With r2SCAN, we obtain for ErTlS2 (R-3m, no. 166) a volume of 25.7 Å³/atom. When it is measured, the volume is 25.41 Å³/atom (diffraction). Calculations on Au8Zn3 (C2/m) with r2SCAN yield a volume of 16.6 Å³/atom. With r2SCAN, we obtain for Cu2FeGa (P4/mmm) a volume of 12.2 Å³/atom. Calculations on La2PdAg3 (Pmm2, no. 25) with r2SCAN yield a volume of 24.2 Å³/atom. With rev-vdW-DF2, we obtain for Sb8S3 (R-3m, no. 166) a volume of 27.9 Å³/atom. Calculations on BaAl2SnO6 (P4/mmm, no. 123) with mBEEF yield a volume of 10.6 Å³/atom. With r2SCAN, we obtain for Ta2PtPd (Cmmm, no. 65) ((001) plane strained biaxially by +1%) a volume of 16.3 Å³/atom. Calculations on ordered Hf0.125Ti0.875O2 (P1, no. 1) (ε_[001] = +2%, uniaxial) with GFN1-xTB (tight binding) yield a volume of 9.9 Å³/atom. With vdW-DF3-opt1, we obtain for h-boron nitride (P63/mmc, no. 194) a volume of 8.8 Å³/atom. Experimentally, BN (P63/mmc) has a volume of 9.04 Å³/atom (diffraction). Calculations on ordered GaSb0.5P0.5 (P-4m2, no. 115) with r²SCAN+rVV10 yield a volume of 24.0 Å³/atom. With r2SCAN, we obtain for CsK3Cd2Sn2 (Pm) a volume of 40.3 Å³/atom. With r2SCAN, we obtain for Sr2Ca6Ru (Fm-3m, no. 225) a volume of 41.6 Å³/atom.